## rhombohedral BaCeO3, n-type carriers
r²SCAN + SOC results
remark: The electrons are so heavy that they may hop rather than move in bands, which the calculation assumes
Seebeck coefficient at 300 K and a carrier concentration of 1e+18 cm⁻³: -839 μV/K
Seebeck coefficient at 300 K and a carrier concentration of 1e+19 cm⁻³: -641 μV/K
Seebeck coefficient at 300 K and a carrier concentration of 1e+20 cm⁻³: -443 μV/K
Seebeck coefficient at 300 K and a carrier concentration of 1e+21 cm⁻³: -245 μV/K

## ScAlTe3 in Ama2
HSE06 hybrid DFT results
theoretical lowest direct bandgap: 1.40 eV
theoretical energy gap including spin-orbit interaction: 1.18 eV
theoretical smallest direct gap including spin–orbit coupling (SOC): 1.20 eV

## Ca4SiN4 in P21/c, p-type carriers
r²SCAN + SOC results
remark: The holes are so heavy that they may hop rather than move in bands, which the calculation assumes
Seebeck coefficient at 900 K and a carrier concentration of 1e+18 cm⁻³: 806 μV/K
Seebeck coefficient at 900 K and a carrier concentration of 1e+19 cm⁻³: 608 μV/K
Seebeck coefficient at 900 K and a carrier concentration of 1e+20 cm⁻³: 410 μV/K
Seebeck coefficient at 900 K and a carrier concentration of 1e+21 cm⁻³: 213 μV/K

## Ca3Ni4Sn2 in C2/m
r2SCAN meta-GGA results
remark: metallic, and in good metals electrons carry most of the heat
Pugh ratio (K/G): 2.35
longitudinal sound velocity vL: 4.54 km/s
transverse speed of sound: 2.37 km/s
vm: 2.65 km/s
TD: 289 K
minimum lattice thermal conductivity: 0.69 W/mK

## SrYPd2In4 in Amm2
r2SCAN meta-GGA results
bare conduction-electron plasma energy Ep: 3.94 eV
minimum Drude plasma frequency over polarization directions: 3.74 eV
lowest bulk plasmon energy: 11.81 eV
plasmonic quality factor −ε1/ε2 at 633 nm: 0.08
solar absorptance αs (opaque): 41 %
daylight transmittance of a 10 nm film: 25 %

## α-MoB2, +3% (11-20) biaxial strain
r2SCAN meta-GGA results
volume: 9 Å³ per atom
observed: unstrained MoB2 (P6/mmm): volume 8.27 Å³/atom (diffraction)

## KNa2Au3SbP in R3m
HSE06 hybrid DFT results
theoretical band-gap energy: 0.7 eV

## W3Ge in P4/mmm
HISS results
volume: 15 Å³ per atom